| Formula | Space group | Case | Theory | Remark | Result | experiment |
|---|---|---|---|---|---|---|
| alpha-aluminum(III) oxide | R-3c, no. 167 | defect pair of oxygen-site fluorine and an oxygen vacancy defect (F_O–Vac_O) | DFT-HSE06 | F_O–v_O(-2) has rearranged away from the named sites; at or just beyond a band edge in HSE06 | ε(3-/2-) − E_v 8.15 eV; E_c − ε(3-/2-) -0.05 eV | - |
| VCr2Mn | Immm | - | DFT-r2SCAN | - | real part ε_1 of the complex permittivity for 633 nm light 10; imaginary part of the dielectric function at 633 nm 28 | - |
| tetragonal Pt2Sc2Ca | I4/mmm, no. 139 | - | DFT-r2SCAN | - | intensity reflection coefficient at 450 nm 33 %; intensity reflection coefficient at 550 nm 46 %; intensity reflection coefficient at 633 nm 54 %; intensity reflection coefficient at 650 nm 53 % | - |
| hexagonal Mn6CrGe6 | P6/mmm, no. 191 | - | DFT-r2SCAN | - | g(E_F) 0.34 per eV per atom | - |
| hexagonal InHf4GeC2 | P-6m2, no. 187 | - | DFT-r2SCAN | - | size of the Ge NMR quadrupolar coupling C_Q 98.8 MHz; highest-frequency Ge NQR line 16.5 MHz; C-site V_zz 0.18 ×10²¹ V/m²; EFG asymmetry (C) 0.00 | - |
| monoclinic NpMnTl2Te4 | P2/m, no. 10 | - | r2SCAN+rVV10 | - | average Bader volume of Tl 31.7 Å3; average Bader volume of Mn 14.8 Å3; average Bader volume of Np 22.3 Å3; average Bader volume of Te 39.7 Å3 | - |
| orthorhombic PtZrGe | Pnma, no. 62 | p-type conduction | r2SCAN + SOC | The undoped crystal's own electrons and holes change the coefficient by 10 μV/K or more up to 10²⁰ per cm³ at 300 K, up to 10²¹ at 600 K and up to 10²¹ at 900 K, and the second set's often at heavier doping and lower temperature too. Those values, of which some even have their sign reversed, hang on the overlap, and on giving electrons and holes the same relaxation time. HSE06 gives these bands no gap | 900 K Seebeck coefficient when doped to 1e+18 carriers per cubic centimeter -21 μV K⁻¹; 900 K Seebeck coefficient when doped to 1e+19 carriers per cubic centimeter -20 μV K⁻¹; 900 K Seebeck coefficient when doped to 1e+20 carriers per cubic centimeter -10 μV K⁻¹; 900 K Seebeck coefficient when doped to 1e+21 carriers per cubic centimeter 63 μV K⁻¹ | - |
| LiLa2FeO6 | R-3 | - | r2SCAN+U | - | magnetic moment 0.00 μB/atom | - |
| cubic GaRuCoGe | F-43m, no. 216 | - | DFT-r2SCAN | - | PDOS(E_F) of cobalt 3d orbitals per eV per atom of Co 0.36; PDOS(E_F) of ruthenium 4d orbitals per eV per atom of Ru 0.44; PDOS(E_F) of gallium 4s orbitals per eV per atom of Ga 0.051; PDOS(E_F) of gallium 4p orbitals per eV per atom of Ga 0.093; PDOS(E_F) of germanium 4s orbitals per eV per atom of Ge 0.067; PDOS(E_F) of germanium 4p orbitals per eV per atom of Ge 0.10 | - |
| Y2RuRhGa | Imm2 | - | DFT-r2SCAN | - | single-crystal elastic constant C44 16.0 GPa; single-crystal elastic constant C55 48.5 GPa; single-crystal elastic constant C66 39.0 GPa | - |
| tetragonal BiPtSr | I41md, no. 109 | - | r2SCAN+rVV10 | - | mean net atomic charge of Sr from Bader analysis 1.44 e; mean net atomic charge of Pt from Bader analysis -1.17 e; mean net atomic charge of Bi from Bader analysis -0.28 e | - |
| wurtzite AlSb | P63mc | electrons | r2SCAN + SOC | - | 300 K Seebeck coefficient when doped to 1e+18 carriers per cubic centimeter -614 μV K⁻¹; 300 K Seebeck coefficient when doped to 1e+19 carriers per cubic centimeter -416 μV K⁻¹; 300 K Seebeck coefficient when doped to 1e+20 carriers per cubic centimeter -223 μV K⁻¹; 300 K Seebeck coefficient when doped to 1e+21 carriers per cubic centimeter -63 μV K⁻¹ | - |
| triclinic BiTlNa2IBr5 | P1, no. 1 | - | PET-OMat-S (machine-learned potential) | - | bulk elastic modulus 14 GPa | - |
| tetragonal PdFr2F5 | P4/mmm, no. 123 | -0.5% equibiaxial strain in (001) | DFT-r2SCAN | - | lattice parameter a 6.513 Å; c lattice constant 4.334 Å; ρ_calc 5.848 g cm⁻³; mean NN distance 2.295 Å; shortest Pd–neighbor distance in the first coordination shell 1.966 Å; first-shell Pd bond distance (max.) 2.167 Å | - |
| tetragonal Li2CsSeBr | I4mm, no. 107 | - | r2SCAN+rVV10 | - | conduction-band effective mass 0.46 m0 | - |
| I4/mcm Ba3SiO5(110) on P63mc ZnO(11-20) | - | - | r2SCAN+rVV10 | - | interfacial work of separation 1.57 J/m²; minimum distance across the interface d_min 1.91 Å; potential step due to the interface dipole -2.08 eV | - |
| rhombohedral ScBO | R-3m, no. 166 | - | DFT-r2SCAN | - | bulk elastic modulus 132 GPa | - |
| orthorhombic CrHf3B7 | Cmcm, no. 63 | - | DFT-r2SCAN | - | density of states at the Fermi level with spin-orbit coupling 0.15 per eV per atom; cohesive energy including spin-orbit coupling 6.80 eV atom⁻¹ | - |
| Sr2CdBi2 | Cmc21 | - | PET-MAD-S 1.6 (machine-learned potential) | - | Voigt–Reuss–Hill shear modulus 18.11 GPa; Young's modulus (Voigt–Reuss–Hill average) 44.49 GPa; ν_VRH 0.228; longitudinal wave speed c_L in a polycrystal 2.796 km s⁻¹; polycrystalline shear wave velocity 1.659 km s⁻¹; Debye characteristic temperature from elastic data 166.3 K | - |
| Sc6C2PSe3 | P-1 | neutral Sc interstitial, 36-atom cell | DFT-r2SCAN | - | density of states N(E) averaged over approximately E_F ± 0.4 eV 0.349 states/eV per atom | - |
| orthorhombic Te2SO7 | Pmn21, no. 31 | tellurium vacancy defect (Vac_Te) | r2SCAN+rVV10 with HSE06 band edges | From another starting structure this defect rearranged the whole cell, so a lower form exists, its energies are upper limits, and its levels may be wrong | ε(1+/2+) − E_v 0.19 eV; E_c − ε(1+/2+) 4.76 eV; ε(1-/1+) − E_v 1.25 eV; E_c − ε(1-/1+) 3.70 eV | - |
| trigonal Bi2VLu | P-3m1, no. 164 | - | r2SCAN+rVV10 | - | magnetic moment 0.06 μB/atom | - |
| orthorhombic ZrY5 | Amm2, no. 38 | - | DFT-r2SCAN | - | saturation magnetization 0.16 T; degree of spin polarisation at the Fermi energy -12 % | - |
| trigonal magnesium telluride (MgTe) | P3m1, no. 156 | - | PBE0+SOC | - | calculated lowest direct band-gap energy E_dir 3.702 eV | MgTe (F-43m): band gap = 3.67 eV (2 K) |